DFT results

According to r²SCAN, YPtAl$_{3}$ in #107 has a heat of formation of -0.89 eV atom⁻¹.

According to AM05, AlHf$_{2}$NbO$_{8}$ in #119 has an average volume per atom of 11.9 Å^3/atom.

At the HSE06 level, ZnZr$_{2}$Se$_{4}$ in #227 shows a theoretical band gap of 0.00 eV.

At the r²SCAN with HSE06 band edges level, the crystalline Be/a-HfO$_{2}$ interface, with 4.5 O/nm² at the interface (remark: a learned potential made the glass; doubtful) shows a Φ$_{Bp}$ of 4.35 eV.

At the r²SCAN+rVV10 level, Rb2GeS3 in C2/m shows a specific heat capacity at constant volume c$_{V}$ (T = 298 K) of 0.408 kJ/(kg K).

According to r²SCAN, Ni substituting for Si in Zr$_{2}$Si in #140 (site fraction 1/8) has a cell parameter a of 6.603 angstrom, a length of lattice vector c of 5.315 angstrom, an average of the 10 shortest interatomic distances from the doping site of 2.770 angstrom and an atomic volume change ΔΩ/Ω$_{0}$ of -0.462 %.

At the r²SCAN level, ZrTi$_{2}$Ni in #63 shows a number of electrons in occupied 4d states per Zr atom of 3.2, an occupied Zr 4d band centre relative to E$_{F}$ of -1.58 eV, a number of electrons in occupied 3d states per Ti atom of 2.9, an occupied Ti 3d band centre relative to E$_{F}$ of -1.59 eV, a number of electrons in occupied 3d states per Ni atom of 8.7 and an occupied Ni 3d band centre relative to E$_{F}$ of -2.79 eV.

At the r²SCAN level, Fe2Co3Ir4 in C2/m shows a PDOS(E$_{F}$) of iron 3d orbitals per eV per atom of Fe of 0.43, a PDOS(E$_{F}$) of cobalt 3d orbitals per eV per atom of Co of 0.84 and a PDOS(E$_{F}$) of iridium 5d orbitals per eV per atom of Ir of 0.87.

According to r²SCAN, YScCuAl in #216 has a heat of formation of -0.31 eV atom⁻¹.

At the r²SCAN+U+rVV10 level, ordered Rb$_{0.5}$K$_{0.5}$FeI$_{4}$ in #12 shows an electron effective mass along the b axis of 12 mₑ, an electron effective mass along a direction 14° from [100] of 34 mₑ and an electron effective mass along a direction 14° from the reciprocal axis c* of 49 mₑ.

At the r²SCAN level, orthorhombic tridymite (SiO$_{2}$) in #20 (-2% [100] uniaxial strain) (remark: doubtful) shows a m$_{h}$* (harmonic average over directions) of 2.729 mₑ.

At the r²SCAN level, SrIrIn in #62 shows an average QTAIM atomic volume of Sr of 18.6 Å3, an average QTAIM atomic volume of Ir of 31.0 Å3 and an average QTAIM atomic volume of In of 21.8 Å3.

At the PBEsol level, Ag$_{3}$VS$_{3}$Se in #160 shows a wavenumber of the lowest-lying optical phonon at the Brillouin zone centre (negative if imaginary) of 44.06 cm⁻¹.

At the r²SCAN level, the (101) surface of calcium-ferrite-type CaGa2O4 in Pnma (ending in O (out of GaO) over O, Ga (out of GaO) and Ca, from the bulk band edges) shows an E$_{vac}$ − E$_{CBM}$ of 3.59 eV.

According to PBEsol, CaY$_{2}$As$_{2}$ in #127 has a bulk modulus B$_{0}$ of 71 GPa.

According to r²SCAN, Gd$_{2}$WO$_{6}$ in #19 has an upper limit of the phonon spectrum of 838 cm⁻¹, an ω$_{LO}$,max at Γ of 838 cm⁻¹, a first moment of the normalized phonon density of states of 342 cm⁻¹, a T$_{D}$ derived from the average phonon frequency of 656 K, a largest gap in the phonon spectrum of 71 cm⁻¹ and an energy of zero-point lattice vibrations of 63.6 meV atom⁻¹.

According to r²SCAN+U, NaMoO(P$_{2}$O$_{7}$) in #19 has a net spin moment of 0.00 μB per atom.

At the PBE0 level, rock-salt TmAs in Fm-3m shows a cell parameter a of 5.723 angstrom. When TmAs (Fm-3m) is measured, a = 5.711 Å (diffraction).

At the r²SCAN with hybrid band edges level, an a-SiZrO$_{4}$/ML MoTe$_{2}$ stack (remark: a learned potential made the glass; this method failed its lab check) shows an electron tunneling barrier of 1.732 eV and a hole tunneling barrier of 4.203 eV.

According to r²SCAN, Sr$_{2}$Ni$_{2}$Zn$_{15}$ in #166 has a reflectance at 450 nm of 65 %, a reflectance at 550 nm of 67 %, a reflectance at 633 nm of 68 % and a reflectance at 650 nm of 68 %.

At the r²SCAN+U level, a LaMnGaO$_{5}$(010) slab in #55 shows a surface energy of 1.20 J m-2.

At the r²SCAN level, Pd$_{8}$AuGa$_{2}$ in #12 shows a mean imaginary part of the interband dielectric function from 800 to 2500 nm of 43.

At the LDA level, a neutral In-on-Y antisite in YCoIn$_{5}$ in #123 (vs. pure elements, 28 atoms/cell) (remark: doubtful: it includes the strain energy of another functional's geometry) shows a defect formation energy of 3.16 eV.

According to LDA, UIrGa$_{5}$ in #123 has an average volume per atom of 17.0 Å^3/atom. Experiment gives it a volume of 17.96 Å³/atom (diffraction).